Computed values

antifluorite Rb2O (#225) / r2SCAN0 / volume per atom 25 Å³/atom; vs experiment: volume = 25.52 Å³/atom (diffraction)
VF5 (P4/n), at 6 GPa / LDA / volume per atom 10 Å³/atom; vs experiment: VF5 (Pnma) at ambient pressure: volume = 14.16 Å³/atom (diffraction)
Pb4Os6O19 (#197) / r2SCAN / volume per atom 13 Å³/atom
Co6Mg3Al2Si (#71), at 4.5 GPa / HSE06 / volume per atom 11 Å³/atom
NaCl-type NaH / r2SCAN+rVV10 / volume per atom 14 Å³/atom; vs experiment: volume = 14.53 Å³/atom (diffraction)
Hf8Ni (I4/mmm) / PBEsol / volume per atom 20 Å³/atom
Heusler YAg2In / OFR2 / volume per atom 20 Å³/atom; vs experiment: volume = 20.66 Å³/atom (diffraction)
LaZnAs (Cmcm) / r2SCAN / volume per atom 23 Å³/atom
RbNi4As3 (#123) / PBEsol / volume per atom 18 Å³/atom
ScC (#62) / r2SCAN / volume per atom 12 Å³/atom
Nb3Cr2Ru (P4/mmm) / r2SCAN / volume per atom 15 Å³/atom
PbFCl-type PrOCl (#129) / r2SCAN+rVV10 / volume per atom 19 Å³/atom; vs experiment: volume = 18.63 Å³/atom (diffraction)
In2AlN2 (#1) / r2SCAN / volume per atom 16 Å³/atom
LaTlSe2 (#194) / PET-OMAD-S (machine-learned potential) / volume per atom 31 Å³/atom
In5N4As (#119) / N12 / volume per atom 17 Å³/atom
Rb3SbF6 (#14) / r2SCAN+rVV10 / volume per atom 21 Å³/atom